{"formula": "tetragonal CsAuBr3 perovskite", "sg": "I4/mmm", "xc": "HSE06, corrected for spin-orbit coupling", "formation energy per atom [eV atom⁻¹]": -0.98}
{"formula": "Ti3Mo2Pt", "sg": "P4/mmm", "xc": "PET-OMat-S (machine-learned potential)", "volume [Å3/atom]": 15.8}
{"formula": "TiAsTe", "sg": "Immm", "case": "conduction-band electrons", "xc": "r²SCAN+SOC", "remark": "The undoped crystal's own electrons and holes change the coefficient by 10 μV/K or more up to 10²⁰ per cm³ at 300 K, up to 10²¹ at 600 K and up to 10²¹ at 900 K, and the second set's often at heavier doping and lower temperature too. Those values, of which some even have their sign reversed, hang on the overlap, and on giving electrons and holes the same relaxation time. r2SCAN can close a real gap. HSE06 gives these bands no gap", "thermopower at 300 K for a doping level of 1e+18 cm⁻³ [uV/K]": 11, "thermopower at 300 K for a doping level of 1e+19 cm⁻³ [uV/K]": 11, "thermopower at 300 K for a doping level of 1e+20 cm⁻³ [uV/K]": 6, "thermopower at 300 K for a doping level of 1e+21 cm⁻³ [uV/K]": -43}
{"formula": "SrCuScSe3", "sg": "P21/m", "xc": "r²SCAN", "elastic modulus c11 [GPa]": 73.9, "elastic modulus c12 [GPa]": 32.5, "elastic modulus c13 [GPa]": 41.0, "elastic modulus c22 [GPa]": 122, "elastic modulus c23 [GPa]": 29.5, "elastic modulus c33 [GPa]": 95.1}
{"formula": "Sr2Mg3S5", "sg": "I4/mmm", "xc": "r²SCAN", "total magnetic moment per atom [μB per atom]": 0.00}
{"formula": "Ho6FeSb2", "sg": "P-62m", "xc": "r²SCAN+rVV10", "volume [Å3/atom]": 26.1, "observed": "volume = 26.04 Å³/atom (diffraction)"}
{"formula": "BaPm2F8", "sg": "C2/m", "xc": "r²SCAN", "remark": "4f levels left out", "E_hull [meV per atom]": 7, "density [g/cm³]": 5.83}
{"formula": "ScAl2N3", "sg": "P-6m2", "case": "+0.75% strain applied along the [1-100] axis", "xc": "rSCAN", "calculated Eg (direct) [eV]": 3.051}